At the HSE06 level, tetragonal ordered AgI0.75Br0.25 (I-42m) shows a calculated band gap of 2.44 eV.
According to HSE06, monoclinic yttrium calcium oxyborate (Cm) has a calculated band gap of 6.25 eV.
According to HSE06, tetragonal AuAgFe4Y6 (I4/mmm) (remark: doubtful: it relaxed to a cell whose proportions differ from the given one's by over 8%) has a calculated band gap of 0.00 eV.
According to LAK, tetragonal NbTiSc2Ge2 (P-4m2) has a calculated band gap of 0.00 eV.
At the PBEsol level, tetragonal MgBaAsBr (P4/nmm) (ε_biax = -1% in the (110) plane) shows a calculated band gap of 1.15 eV.
At the LDA level, tetragonal InPd6Hf (P4/mmm) shows a calculated band gap of 0.00 eV.
According to HSE06, orthorhombic calcium bromide has a calculated band gap of 5.93 eV.
According to rMS-RPBEl, TaAu (P4/mmm) (on the lattice of TaPt) has a calculated band gap of 0.00 eV.
At the HSE06 level, orthorhombic Ti2Ba2O5 (Imma) shows a calculated band gap of 0.00 eV.
According to PBEsol, hexagonal ordered Hf0.75Zr0.25 (P-6m2) has a calculated band gap of 0.00 eV.
According to HSE06, orthorhombic HgRbCsGe (Ama2) has a calculated band gap of 0.79 eV.
According to r2SCAN, orthorhombic Al4AgNiRh2 (Amm2) (10 GPa) has a calculated band gap of 0.00 eV.
According to BLYP, AlHfTaO6 (P42nm) has a calculated band gap of 2.87 eV.
According to r2SCAN, tetragonal Co5WSc2B2 (P4/mbm) has a calculated band gap of 0.00 eV.
At the LDA level, orthorhombic CdRb2FCl3 (Immm) shows a calculated band gap of 3.28 eV.
According to r2SCAN, monoclinic ZrAg2S3 (C2/m) has a calculated band gap of 1.10 eV.
According to LDA, orthorhombic SnAsSe (Pnna) has a calculated band gap of 0.97 eV.
At the HSE06 level, zinc-blende beryllium polonide (F-43m) shows a calculated band gap of 2.21 eV.
At the HSE06 level, monoclinic GdO2H2Br (P2_1/m) shows a calculated band gap of 5.30 eV.
Measurements on bulk Mg2SiO4 (forsterite, Pnma) find a band gap of 8.7 eV (300 K, normal-incidence specular reflectance). At the r2SCAN+D3(BJ) level, the (010) surface of Mg2SiO4 (Fddd) (9.3 Å film) shows a calculated band gap of 4.55 eV.
At the HSE06 level, orthorhombic ordered ZnTe0.8S0.2 (Imm2) shows a calculated band gap of 1.97 eV.
According to rev-vdW-DF2, tetragonal Zn3BaSi (I4mm) has a calculated band gap of 0.00 eV.
According to LDA, hexagonal AlGaScN3 (P6_3mc) has a calculated band gap of 3.00 eV.
At the HSE06 level, orthorhombic CdCaK2P2 (Ibam) shows a calculated band gap of 1.82 eV.
At the HISS+SOC level, a (100)-oriented surface of orthorhombic CuCsSe (Cmcm) (10.9 Å slab) shows a calculated band gap of 2.15 eV.
At the HSE06 level, ZnAuSb (P63mc) (+3% biaxial strain in the (0001) plane, other dimensions held) shows a calculated band gap of 0.00 eV.
At the HSE06 level, tetragonal AlRbSiO4 (I-4) (fixed KAlSiO4 cell) shows a calculated band gap of 6.49 eV.
According to HSE06, rhombohedral Ni3Fe2TiP6O24 (R3) has a calculated band gap of 0.00 eV.
At the HSE06 level, tetragonal ordered Hg0.75Zn0.25Te (I-42m) shows a calculated band gap of 0.47 eV.
In the lab, MnLaAsO (P4/nmm) shows a band gap of 1.07 eV (tetragonal, ceramic, DC resistivity). According to HSE06, ZrCuSiAs-type MnLaAsO has a calculated band gap of 1.74 eV.
At the HSE06 level, cubic AmAgCs2I6 (Fm-3m) shows a calculated band gap of 1.11 eV.
At the HSE06 level, orthorhombic Al2GaP2Sb (Imm2) shows a calculated band gap of 1.47 eV.